Simulation summary

At the r2SCAN meta-GGA level, Ag1 Cu1 Ga2 O4 in #187 shows a ΔH_f of -1.47 eV/atom. At the r2SCAN meta-GGA level, Al1 Ir1 Mn2 Pt1 Si1 in #11 shows a ΔH_f of -0.71 eV/atom. According to r2SCAN meta-GGA, cubic NaTaO₃ in #221 has a ΔH_f of -2.88 eV/atom. When NaTaO3 (orthorhombic perovskite, Pnma) is measured, the formation enthalpy is -1378 kJ/mol, or -2.856 eV/atom (powder, 298 K, oxide melt solution calorimetry with thermochemical cycle). According to r2SCAN+D3, berthierite (FeSb2S4) in Pnma (remark: D3 may have made this false) has a ΔH_f of -0.37 eV/atom. In experiments on FeSb2S4 (Pnma), the formation enthalpy is -256.2 kJ/mol (298.15 K, critical compilation of equilibrium and calorimetric data). At the r2SCAN meta-GGA level, CaCuAs in P-62m shows a ΔH_f of -0.84 eV/atom. At the optB86b-vdW level, Ge2 Sb1 Sc1 Se5 in #160 (remark: doubtful: it includes the strain energy of another functional's geometry) shows a ΔH_f of -0.63 eV/atom. At the r2SCAN+D3(BJ)-ATM level, Hg1 Mg2 S3 in #43 (remark: doubtful: it includes the strain energy of another functional's geometry) shows a ΔH_f of -1.22 eV/atom. At the r2SCAN meta-GGA level, Bi2 Hf6 Ni1 in #189 shows a ΔH_f of -0.31 eV/atom. At the r2SCAN meta-GGA level, Co1 Ni1 Si2 Sr1 in #119 shows a ΔH_f of -0.51 eV/atom. According to r2SCAN meta-GGA, Ca2 O6 W1 Zn1 in #146 has a ΔH_f of -2.70 eV/atom. At the r2SCAN meta-GGA level, K2 Rh1 S2 in #71 shows a ΔH_f of -0.98 eV/atom. According to r2SCANh, KOH in P21/c has a ΔH_f of -1.44 eV/atom. As measured, KOH (P21/m) has a formation enthalpy of -424.7 kJ/mol (298 K). At the DFT-LDA level, a 2D slab of Mo3 Se7 Te1 V1 in #8 (1 monolayer) (remark: doubtful: it includes the strain energy of another functional's geometry) shows a ΔH_f of -0.56 eV/atom. At the DFT (PBEsol) level, Pd2 Pt1 Sc1 in #123 shows a ΔH_f of -0.93 eV/atom. At the r2SCAN+rVV10 level, As1 Nb1 O3 in #2 shows a ΔH_f of -2.23 eV/atom. According to r2SCAN meta-GGA, Ag2 La3 in #123 has a ΔH_f of -0.21 eV/atom. According to MACE-MPA-0 (machine-learned potential), MoTaC2 in P3m1 has a ΔH_f of 0.03 eV/atom. At the r2SCAN+rVV10 level, Cl5 Fr4 Tl1 in #79 shows a ΔH_f of -2.00 eV/atom. According to WC, Cd2MgSeTe2 in P3m1 (remark: doubtful: it includes the strain energy of another functional's geometry) has a ΔH_f of -0.60 eV/atom. According to r2SCAN meta-GGA, Ag2 Cd1 O4 in #88 has a ΔH_f of -0.47 eV/atom. At the r2SCAN+U+rVV10 level, Ce1 Cl8 Co2 Rb1 in #148 shows a ΔH_f of -1.73 eV/atom. According to PBEsol+D3(BJ), Ba2 H1 I1 O1 in #2 (P1̄-ordered, unlike-pair fraction 43%) (remark: doubtful: it includes the strain energy of another functional's geometry) has a ΔH_f of -2.12 eV/atom. At the r2SCAN meta-GGA level, rhombohedral BaTiO₃ shows a ΔH_f of -3.41 eV/atom. Experimentally, BaTiO3 (P4mm) has a formation enthalpy of -1660 kJ/mol (298 K, Barin's thermochemical tables). At the r2SCAN meta-GGA level, Ni8 Si1 in #139 shows a ΔH_f of -0.17 eV/atom. According to DFT (PBEsol), Al1 Co6 Sn5 in #65 has a ΔH_f of -0.01 eV/atom. At the r2SCAN meta-GGA level, Ga2 Mg1 N4 Zr1 in #7 shows a ΔH_f of -1.02 eV/atom. According to r2SCAN+U, F5 Fe1 Li2 in #15 has a ΔH_f of -2.91 eV/atom. According to HSE06 hybrid DFT, Al4 As1 Ga1 P4 in #160 (remark: doubtful: it includes the strain energy of another functional's geometry) has a ΔH_f of -0.67 eV/atom. According to r2SCAN meta-GGA, O9 V3 Y1 in #15 has a ΔH_f of -2.82 eV/atom. According to HSE06 hybrid DFT, Ag4 Ca1 Ge2 Pb1 S8 in #16 has a ΔH_f of -0.57 eV/atom. According to r2SCAN meta-GGA, Fe2 Se9 Sn1 Sr3 in #164 (remark: doubtful: it includes the strain energy of another functional's geometry) has a ΔH_f of -0.82 eV/atom. According to r2SCAN+rVV10, Li1 Se4 Tl2 U1 in #10 has a ΔH_f of -1.03 eV/atom.